Task: estimate the DFT-HSE06 result for CdClF in P4/nmm.
Answer: atomic volume 18 Å^3/atom

Q: What does DFT-r2SCAN give for CaPb2TeO6 in R-3, #148?
A: The ρ is 7.84 g cm⁻³, the formation energy ΔE_cp relative to the most competing phases is 6 meV per atom and the atomization energy per atom is 4.43 eV atom⁻¹.
Experimentally, CaPb2TeO6 (monoclinic) has a density of 7.888 g/cm³ (X-ray density).

Q: What does r²SCAN+U give for AgFeV2O7 in P-1, #2?
A: The magnetic moment is 0.0 μB per atom.

Q: What does DFT-r2SCAN give for LiBeSi2P in P3m1?
A: The calculated smallest direct gap is 2.10 eV.

Q: What does DFT-PBEsol give for θ-tantalum nitride in P-6m2, #187 (biaxially strained by +2.4% in the (0001) plane)?
A: The lattice constant a is 2.994 Å, the unit-cell parameter c is 2.847 Å, the ρ is 14.65 g cm⁻³, the ⟨d_NN⟩ is 2.239 Å, the minimum first-shell distance around Ta is 2.239 Å and the largest Ta–ligand distance in the first coordination shell is 2.239 Å.
When unstrained TaN (hexagonal, P-62m) is measured, the density is 14.1 g/cm³ (directly measured, not X-ray density). When unstrained TaN (δ, WC type, P-6m2) is measured, a = 2.925, c = 2.876 Å (N-deficient, TaN0.80-TaN0.90).

Q: What does DFT (LDA) give for δ-TiCu in P4/mmm?
A: The DOS within ~0.2 eV of E_F is 1.208 states/eV per atom and the mean magnitude of the group velocity on the Fermi surface is 3.909 10⁵ m/s.

Task: estimate the r²SCAN+rVV10 result for RaSnS2 in C2/m, #12.
Answer: magnetic moment 0.0 μB per atom

Task: estimate the VASP (PBE-TS) result for SiO2 (framework type CAN) at T = 400 K and p = 8 bar (20% Xe in Kr, desorption at 0.02 bar).
Answer: cyclic adsorption capacity 0.737 mmol/g and fraction released 86.0 %

Task: estimate the r²SCAN+rVV10 result for Zr2Te3I in P2/m, #10.
Answer: magnetic moment 0.0 μB per atom

Q: What does DFT-HSE06 give for NaYF4 in I41/amd?
A: The calculated smallest direct gap is 9.32 eV.

Task: estimate the DFT-r2SCAN result for a neutral Ga vacancy defect in GaAl3O6 in R3, #146 (40-atom supercell).
Answer: net spin magnetisation per cell 3 μB and maximum local spin moment 0.501 μB

Task: estimate the DFT-PBE result for Ge substituting for Si in SrAg2Si2 in I4/mmm (1 in 10).
Answer: lattice constant a 4.421 Å, unit-cell parameter c 10.57 Å, average distance from the dopant site to its nearest neighbor 2.411 Å and atomic volume change ΔΩ/Ω_0 0.724 %

Q: What does DFT-HSE06 give for RbAuSnPo3 in P4cc, #103?
A: The calculated energy band gap is 1.0 eV.

Q: What does r²SCAN+rVV10 give for an atomically thin sheet of 3R-tungsten disulfide in R3m, #160 (4 monolayers)?
A: The energy of cleavage is 0.4 J/m^2.

Task: estimate the DFT-r2SCAN result for GdCo3NiB4 in Pmn21.
Answer: magnetic moment 0.0 μB per atom

Task: estimate the HSE06@PBE result for CdAl2GeO6 in R3, #146 ([1-100], [11-20] shear strain component = +1.5%).
Answer: calculated minimum direct band gap 4.256 eV

Task: estimate the GW (G₀W₀@PBE) result for lithium antimonide in Fm-3m, #225.
Answer: calculated minimum direct band gap 3.220 eV
Experiment gives Li3Sb (Fm-3m) a smallest direct gap of 3.1 eV (film, optical).

Q: What does derived from a calculation of masses (PBEsol's bands fitted to HSE06's, with spin-orbit coupling) give for ZnGe4S5 in P3m1 (carriers: electrons)?
A: The limited electron density-of-states effective mass (HSE06) is 1.47 m_e.

Task: estimate the r²SCAN+rVV10 result for PtRhTe2 in R3m, #160.
Answer: ρ 10.21 g cm⁻³, formation energy ΔE_cp relative to the most competing phases 117 meV per atom, atomization energy per atom 4.51 eV atom⁻¹ and density of states at the Fermi level 0.54 per eV per atom

Task: estimate the PBEsol on HSE06 bands + spin-orbit coupling result for MgGeN2 in P3m1 (+1.5% biaxial strain in the (0001) plane) (remark: doubtful).
Answer: isotropic average of the electron mobility at T = 300 K 495.5 cm²/Vs, mean electron mobility in the plane of strain at 300 K 545.9 cm²/Vs and electron mobility perpendicular to the strained plane at 300 K 394.5 cm²/Vs

Q: What does DFT-r2SCAN give for Y5Pd4 in C2/c, #15?
A: The calculated energy band gap is 0.0 eV.

Q: What does DFT-r2SCAN give for dichromium nitride in P-31m, #162?
A: The ρ is 6.26 g cm⁻³, the formation energy ΔE_cp relative to the most competing phases is 170 meV per atom, the atomization energy per atom is 4.33 eV atom⁻¹ and the density of states at the Fermi level is 0.34 per eV per atom.
When Cr2N (P-31m) is measured, the density is 6.51 g/cm³ (X-ray density) and the cohesive energy is 4.78 eV per atom (hexagonal, atomization enthalpy at 298 K, thermochemical cycle).

Task: estimate the r²SCAN+rVV10 result for SrOsO5 in Pbcm, #57.
Answer: enthalpy of formation -1.7 eV atom⁻¹

Q: What does DFT-r2SCAN give for BaAg2TiSe4 in Ama2?
A: The ρ is 5.37 g cm⁻³, the formation energy ΔE_cp relative to the most competing phases is 24 meV per atom and the atomization energy per atom is 3.95 eV atom⁻¹.